Measurements on CuP2H4O4 (Pbca, 44 atoms per cell, 100 K, diffraction) yield a volume of the conventional unit cell of 470.5 Å³.
Measurements on K2Co3H6S3O16 (Cmc21, Z = 4, 173 K, diffraction) yield a volume of the conventional unit cell of 1315 Å³.
Measurements on Ca3Ru2O7 (bilayered Ruddlesden-Popper n=2, orthorhombic, Cmc21, Z = 4, B21ma setting, diffraction) yield a volume of the conventional unit cell of 581.5 Å³.
By experiment, one obtains for Tm5Ir4Si10 (Sc5Co4Si10 type, P4/mbm, Z = 2) a volume of the conventional unit cell of 657.6 Å³.
By experiment, one obtains for Cr3Ga (A15, Pm-3n, Z = 2) a volume of the conventional unit cell of 100.5 Å³.
Measurements on Ca2MnAlO5 (Ima2, 36 atoms per cell, powder XRD) yield a volume of the conventional unit cell of 430.4 Å³.
By experiment, one obtains for NaNdTiO4 (tetragonal, P4/nmm, Z = 2, X-ray diffraction) a volume of the conventional unit cell of 180.8 Å³.
By experiment, one obtains for AuCuZn2 (β″, Heusler (Cu2MnAl type), Fm-3m, Z = 4, alloy 25.22 Au, 24.72 Cu, 50.06 at.% Zn) a volume of the conventional unit cell of 230 Å³.
Measurements on RbLiS (P4/nmm, Z = 2, diffraction) yield a volume of the conventional unit cell of 142 Å³.
By experiment, one obtains for Si (face-centred cubic, Fd-3m, 8 atoms per cell) a volume of the conventional unit cell of 160.2 Å³.
Measurements on Nd2CuO4 (tetragonal T' structure, I4/mmm, Z = 2, single crystal, neutron diffraction) yield a volume of the conventional unit cell of 189.3 Å³.
Measurements on Ni2MnSn (Cu2MnAl type, Fm-3m, 16 atoms per cell) yield a volume of the conventional unit cell of 222.2 Å³.
Measurements on YMnO3 (P63cm, 30 atoms per cell, polycrystal, X-ray diffraction) yield a volume of the conventional unit cell of 373 Å³.
Measurements on C8H8ClNO (Cc, 76 atoms per cell, 297 K, diffraction) yield a volume of the conventional unit cell of 828.3 Å³.
By experiment, one obtains for HfNBr (R-3m, hexagonal axes, 18 atoms per cell, single crystal, single-crystal X-ray diffraction) a volume of the conventional unit cell of 330.6 Å³.
By experiment, one obtains for SiNi2P4O14 (C2/c, 84 atoms per cell, 295 K, diffraction) a volume of the conventional unit cell of 977.7 Å³.
By experiment, one obtains for KAlSiO4 (P63, 14 atoms per cell, diffraction) a volume of the conventional unit cell of 201 Å³.
By experiment, one obtains for MoI2 (Cmce, 72 atoms per cell, diffraction) a volume of the conventional unit cell of 2494 Å³.
Measurements on WBe12 (ThMn12 type, I4/mmm, Z = 2, X-ray diffraction) yield a volume of the conventional unit cell of 220.2 Å³.
Measurements on HgBC4N4 (Pbcm, Z = 8, diffraction) yield a volume of the conventional unit cell of 1390 Å³.
By experiment, one obtains for MgSeO3(H2O)6 (Mg(H2O)6SO3 type, R3, hexagonal axes, 69 atoms per cell) a volume of the conventional unit cell of 619.5 Å³.
Measurements on NaSi2(HO2)3 (Fdd2, Z = 16) yield a volume of the conventional unit cell of 2088 Å³.
Measurements on RuO2 (P42/mnm, Z = 2, diffraction) yield a volume of the conventional unit cell of 62.68 Å³.
Measurements on SrNbO3 (cubic perovskite, Pm-3m, 5 atoms per cell) yield a volume of the conventional unit cell of 64.96 Å³.